First-principles data

| Formula | Space group | Case | Functional | Remark | Result | measured |
|---|---|---|---|---|---|---|
| Ba2 Co1 O3 | Immm | - | CHGNet 0.3.0 (machine-learned potential) | without LO-TO splitting | maximum zone-center phonon frequency (no LO-TO splitting) 336 cm-1 | - |
| CuTaNbTe4 | Pm | - | r2SCAN | - | dip position in the reflection spectrum 720 nm; dip reflectance 32 % | - |
| Hf3 O1 Zn1(110) | Cmcm | 6.4 Å film | vdW-DF-C09 | - | work function 2.99 eV | - |
| Bi7 F11 O5 | C2 | - | r2SCAN | - | dE_g/dP -2.7 meV/GPa; calculated band gap volume deformation potential 0.17 eV; calculated derivative of the smallest direct gap with respect to ln V -0.46 eV; incompressibility K 63.5 GPa | - |
| Bi2 K2 Pb1 Sn1 | P3m1 | - | PET-MAD-S 1.6 (machine-learned potential) | - | minimum optical phonon frequency ω_min at the Γ point (imaginary modes negative) 29.57 cm-1 | - |
| BaZn2S3 | Cmc21 | - | r2SCAN | - | crystal density 4.10 g/cm3; signed distance to the hull of all other phases (positive above) 63 meV per atom; cohesive energy (E_coh) 3.72 eV atom⁻¹ | - |
| Cu12 Ga3 Ni1(111) | Im3̄m | slab: large | RPBE | - | ΔE_H (RPBE) -0.31 eV; DFT-RPBE CH₃ adsorption energy 1.06 eV; difference in adsorption energy (H minus CH₃) calculated with the RPBE functional -1.37 eV | - |
| rock-salt thorium monocarbide | - | - | r2SCAN | - | shear modulus 78.1 GPa; E-modulus 198 GPa; Poisson's ratio σ 0.26; crystal density 10.5 g/cm3; incompressibility K 139 GPa; elastic anisotropy (universal index) 0.06 | density = 10.67 g/cm³ (cubic, theoretical), bulk modulus = 109 GPa |
| Cl4 Na2 Ti1 | Pbam | - | r2SCAN+U | - | mean local plus induced spin moment per Ti atom 2 Bohr magnetons | - |
| Cu3 Si2 Sr1 | P6/mmm | - | SevenNet-0 (machine-learned potential) | - | heat of formation -0.23 eV atom⁻¹ | - |
| non-crystalline Al₂SiO₅ | - | substitutional C impurity at the O site (C_O) | HSE06 | this method missed its lab check; a learned potential made the glass; HSE06 spreads holes too much in silica; often inside a band | trap level σ over sites (vertical transition +1 → +2, energies from Ev) 0.28 eV | - |
| B-type dysprosium oxide | - | substitutional Ca impurity at the Dy site (Ca_Dy), site 4i at 0.47 0 0.19 | r2SCAN with HSE06 band edges | 4f levels left out | (0/-) thermodynamic transition level above the valence band edge 1.04 eV; (0/-) thermodynamic transition level below the conduction band edge 4.52 eV | - |
| NiWS4 | Ibam | - | r2SCAN+rVV10 | - | heat of formation -0.43 eV atom⁻¹ | - |
| zinc-blende gallium phosphide(110) | - | - | r2SCAN+rVV10 | - | surface ionisation energy 5.55 eV | surface ionisation energy = 6.01 eV ((110) face) |
| Ca2AgAu4Zn3 | P-4m2 | - | r2SCAN | - | 450 nm reflectance 68 %; 550 nm reflectance 69 %; 633 nm reflectance 79 %; 650 nm reflectance 80 % | - |
| Fe1 O6 Sb1 Zr1 | P312 | - | r2SCAN+U and HSE06 | signs depend on the cell's orientation | piezoelectric charge coefficient d14 0.1 pC/N; piezoelectric charge coefficient d22 0.0 pC/N | - |
| cubic indium antimonide (110)/α-Ge₃N₄(101̄0) | - | - | r2SCAN+rVV10 | - | separation work 1.39 J/m2; shortest film–substrate distance 2.07 angstrom; interface dipole barrier -0.48 eV | - |
| C2 Cr1 Mo2 N2 V1 | P3̄m1 | on the lattice of TiCrMo2C2N2 | r2SCAN | - | calculated band gap Eg 0.00 eV | - |
| Ba2 In5 P5 | Pnma | substitutional Si impurity at the P site (Si_P), site 4c at 0.3 0.25 0.12 | r2SCAN+rVV10 with HSE06 band edges | - | (0/-) thermodynamic transition level above the valence band edge 0.03 eV; (0/-) thermodynamic transition level below the conduction band edge 0.83 eV | - |
| cubic indium phosphide | F4̄3m | substitutional Zn impurity at the In site neighboring a substitutional N impurity at the P site (Zn_In–N_P) | HSE06 | - | total spin moment for q = -1 0 Bohr magnetons | - |
| tungsten nitride trichloride | P1̄ | - | r2SCAN+D4 | - | layer exfoliation energy 8.5 meV/Å²; IP of the freestanding monolayer 7.773 eV; isolated-layer net areal moment density m/A 0 μB per nm²; calculated offset of the lowest direct gap above the band gap Eg in a free-standing single layer 0.00 eV; calculated ΔEg (free-standing 1L − bulk) 0.06 eV | - |
| Pt2 V1 Zn1 | I4/mmm | - | r2SCAN | - | density of states at the Fermi level with spin-orbit coupling 0.63 per eV per atom; E_coh with spin-orbit coupling 4.69 eV atom⁻¹ | - |
| La2 S2 Se1 | P3̄m1 | - | HSEsol | - | V/N 27.2 A^3/atom | - |
| In1 Pd4 Ta1 | C2/m | - | r2SCAN | - | 450 nm reflectance 50 %; 550 nm reflectance 53 %; 633 nm reflectance 54 %; 650 nm reflectance 54 % | - |
| fcc lead(100)/tetragonal zinc fluoride (100) | - | - | r2SCAN+rVV10 | - | shortest film–substrate distance 2.79 angstrom; interface dipole barrier -0.909 eV | - |
| cubic perovskite RbPbF3 | Pm-3m | holes | HSE06 + spin-orbit coupling | - | Seebeck coefficient α for a doping density of 1e+18/cm³ at 900 K 498 μV K⁻¹; Seebeck coefficient α for a doping density of 1e+19/cm³ at 900 K 303 μV K⁻¹; Seebeck coefficient α for a doping density of 1e+20/cm³ at 900 K 131 μV K⁻¹ | - |
| Ir1 Rh1 Sr2 | Cm | - | r2SCAN+rVV10 | - | heat of formation -0.20 eV atom⁻¹ | - |
| Ir3 Mg1 Ti2 | P4/mmm | - | PBEsol | - | V/N 14.8 A^3/atom | - |
| non-crystalline SiB₇.₅N₄ (mass density 2.116 g cm⁻³) | - | - | r2SCAN+rVV10 | a learned potential made the glass | E-modulus 177.450 GPa; bond length averaged over all bonds 1.661 angstrom; energy of formation -0.435 eV atom⁻¹; hydrostatic pressure -3.235 GPa | - |
| orthorhombic-I zirconia | Pbca | O_Zr–Zr_O double antisite, charge: 0 | r2SCAN | ends as another defect, in which an exchanged atom lies far from the site that it was given | energy cost of swapping two nearby atoms 15.04 eV | - |
| Co1 Fe1 Pd2 | P4/mmm | - | r2SCAN | - | d ln M/d ln V 0.32; incompressibility K 182 GPa | - |
| In2 La1 Mg4 | P4₂/mnm | - | r2SCAN | - | absolute value of eQV_zz/h at the indium nucleus 153 MHz; highest-frequency In NQR line 25.5 MHz | - |